Calculated properties

At the optB88-vdW level, Ag₄BrCl₃ (space group Pm3̄m) shows a volume of 23 Å³ per atom.
At the r²SCAN level, NbSn₂ (space group Fddd) shows a volume of 23 Å³ per atom. When NbSn2 (Fddd) is measured, the volume is 22.19 Å³/atom (diffraction).
According to r2SCAN+rVV10, MgMn₄Te₅ (space group C222₁) has a volume of 25 Å³ per atom.
According to r2SCAN+rVV10, Cs₂P₄S₁₁ (space group P1) has a volume of 26 Å³ per atom.
At the r²SCAN level, antifluorite Be₂C (P = 10 GPa) shows a volume of 6 Å³ per atom. Experimentally, Be2C (Fm-3m) at ambient pressure has a volume of 6.77 Å³/atom (diffraction).
According to CHGNet 0.3.0+D3(BJ) (machine-learned potential), InAlN₂ (space group P3m1) (biaxial ε∥ = +1.6%, (0001) plane) has a volume of 13 Å³ per atom.
At the r²SCAN level, Li4Ca3F10 (space group I4/mmm) shows a volume of 11 Å³ per atom.
At the GGA-PBEsol level, cubic antiperovskite MgCNi₃ (biaxial ε∥ = +1%, (001) plane) shows a volume of 11 Å³ per atom.
According to SevenNet-l3i5 (machine-learned potential), Li₄AgF₅ (space group I4/mmm) has a volume of 11 Å³ per atom.
At the r2SCAN+rVV10 level, UO₂(OH)₂·H₂O (space group Cm) shows a volume of 12 Å³ per atom.
According to r2SCAN+rVV10, Gd₂Y₃P₄ (space group R3̄m) has a volume of 25 Å³ per atom.
According to HSE, Ca₂CoO₄ (space group Pnma) has a volume of 15 Å³ per atom.
According to r²SCAN, LaOs (space group P6₃/mmc) has a volume of 26 Å³ per atom.
According to r²SCAN, Zr2Si2AsTe (space group P4/nmm) has a volume of 21 Å³ per atom.
At the GGA-PBEsol level, TlGaSe₂ (space group I4/mcm) shows a volume of 25 Å³ per atom. As measured, it has a volume of 26.01 Å³/atom (diffraction).
At the optB88-vdW level, Be (space group P6₃/mmc) ([0001] axis strained uniaxially by +1.2%) shows a volume of 8 Å³ per atom. Experiment gives unstrained Be (P63/mmc) a volume of 8.11 Å³/atom (diffraction).
At the r²SCAN level, V₃Co₂Ru₄Be₃ (space group P3m1) shows a volume of 11 Å³ per atom.
At the r²SCAN level, LuMn₂B₆ (space group Immm) shows a volume of 9 Å³ per atom.
According to GGA-PBEsol, hexagonal VB₂ has a volume of 8 Å³ per atom. In the lab, it shows a volume of 7.93 Å³/atom (295 K, diffraction).
At the r2SCAN+rVV10 level, Mo(OH)₃ (space group P1) shows a volume of 8 Å³ per atom.
According to r²SCAN, Y₃ScO₆ (space group R3̄) has a volume of 14 Å³ per atom.
According to r2SCAN+rVV10, AlSeBr (space group P21/c) has a volume of 28 Å³ per atom.
At the r²SCAN level, Na₅LiSi₂O₇ (space group P1) shows a volume of 12 Å³ per atom.
At the PET-OMat-S (machine-learned potential) level, In₂GaAs₂Sb (space group Cm) shows a volume of 30 Å³ per atom.
At the r2SCAN+rVV10 level, K₃Na₂Hg₃ (space group P6₃/mcm) shows a volume of 34 Å³ per atom.
At the r2SCAN+rVV10 level, HgTaS₂ (space group R3̄m) shows a volume of 21 Å³ per atom.
According to GGA-PBEsol, TiHfCO (space group P4/mmm) has a volume of 11 Å³ per atom.
According to r²SCAN, ScNi₂Al (space group P6₃/mmc) has a volume of 14 Å³ per atom.
According to r²SCAN, Ag₃TaTe₄ (space group P4̄3m) has a volume of 34 Å³ per atom.
According to r²SCAN, CsAu₄Sn₂ (space group Cmme) has a volume of 30 Å³ per atom.
At the MACE-MPA-0 (machine-learned potential) level, NiAs-type ScTe shows a volume of 26 Å³ per atom.
At the r2SCAN+U+rVV10 level, Na₂Mn₅Cl₁₂ (space group C2/m) shows a volume of 24 Å³ per atom.